Br1 O1 Sr1 (space group C2/m) by rVV10 => lowest zone-centre optic mode frequency (negative when imaginary) 58.35 1/cm
mullite-type Bi2Ga4O9, Bi 4f7/2 core electrons by HSE06 hybrid DFT => binding energy below the valence band edge 155.21 eV
Au1 Rb1 S2 Se1 (space group C2/c) by r²SCAN+SOC => SOC-induced valence-band spin splitting 0.00 meV, spin-splitting coefficient α_VB 0.00 eV Å, energy separation of the spin-split conduction bands 0.00 meV, conduction-band spin-splitting coefficient α 0.00 eV Å
β-SnS (space group Cmcm), +1% biaxial strain in the (010) plane by HSE06 hybrid DFT => computed VBM–CBM gap 0.94 eV; vs observed: unstrained SnS (orthorhombic (GeS-type, Pnma)): band gap 1.16 eV (single crystal, 20 K, x-polarised optical absorption)
Ca(H2PO4)2·H2O (space group P-1) by r²SCAN+rVV10 shifted to the HSE06 gap => long-wavelength refractive index 1.53, ε_inf 2.34, refractive index at a wavelength of 589 nm 1.54, optical anisotropy Δn in the long-wavelength limit 0.037, birefringence at a wavelength of 589 nm 0.038, Abbe no. 88; vs observed: refractive index 1.5292
SnGe2C (space group R3m), +1% biaxial strain in the (0001) plane by r2SCAN meta-GGA => density of states within about 0.2 eV of the Fermi energy 0.045 states/eV per atom, strain energy E_s 2.673 meV atom⁻¹, average in-plane stress (σ_xx + σ_yy)/2 (tensile > 0) 2.155 GPa
HgCdTe2 (space group P-4m2), electrons by r²SCAN+SOC (remark: The undoped crystal's own electrons and holes change the coefficient by 10 μV/K or more up to 10¹⁸ per cm³ at 600 K and up to 10¹⁹ at 900 K, and the second set's often at heavier doping and lower temperature too. Those values hang on the gap, and on giving electrons and holes the same relaxation time. r2SCAN usually makes a gap too narrow. HSE06 gives these bands a gap of 0.45 eV) => peak relaxation-time-normalized power factor at 300 K with S at least 100 μV K⁻¹ in absolute value 0.43 ×10¹⁰ W/(m K² s), peak relaxation-time-normalized power factor at 600 K with S at least 100 μV K⁻¹ in absolute value 1.5 ×10¹⁰ W/(m K² s), peak relaxation-time-normalized power factor at 900 K with S at least 100 μV K⁻¹ in absolute value 3.5 ×10¹⁰ W/(m K² s)
Al1 Ga3 In2 P4 Sb2 (space group Cm) by rSCAN => density of states within about 0.4 eV of the Fermi energy 0.046 states/eV per atom
B1 Fe1 La1 (space group P4/nmm) by revTPSS (remark: the magnetic order is undecided) => largest local moment 0.77 μB, μ_0M 0.16 T, modulus of the electron spin polarization P(E_F) 34 %, E(lowest non-FM order) − E(FM) 2 meV per magnetic atom
Ca1 Co1 Sb2 (space group P4/nmm), Mn-on-Co substitution, 1 in 8 by PET-OMat-S (machine-learned potential) => substitution energy 0.31 eV
Al2 C3 Nb5 (space group R-3m) by r2SCAN meta-GGA => a-axis resistivity at 300 K 21 μΩ·cm, c-axis resistivity at 300 K 190 μΩ·cm
Co2 Fe3 Rh1 (space group P4/mmm) by r²SCAN+rVV10 => largest local moment 3.24 μB, μ_0M 2.27 T, modulus of the electron spin polarization P(E_F) 51 %, E(lowest non-FM order) − E(FM) 42 meV per magnetic atom
Lu6 O12 W1 (space group R-3) by r2SCAN meta-GGA => O 2p PDOS per atom integrated over occupied states 4.9, O 2p-band center vs. VBM (occupied states) -2.38 eV
Ba5 O14 Sc6 (space group Cmc21) by r2SCAN meta-GGA => electron–LO-phonon coupling constant α_e 2.88, electron polaron binding energy 134 meV, electron polaron mass 0.95 m₀, effective LO phonon energy ħω_LO 45 meV
Mg4Au5Bi (space group P4/mmm) by r2SCAN meta-GGA => unscreened free-carrier plasma energy ħω_p 6.40 eV, lowest bare plasma energy over all polarisations 5.22 eV, energy of the lowest plasmon mode 9.35 eV, plasmonic quality factor −ε_1/ε_2 at 633 nm 1.3, solar energy absorption of an opaque layer 20 %, daylight transmission at 10 nm thickness 21 %
YBiV2O8 (space group I-4m2), (100) surface, 7.2 Å film by r²SCAN+rVV10 => VBM depth below vacuum 7.47 eV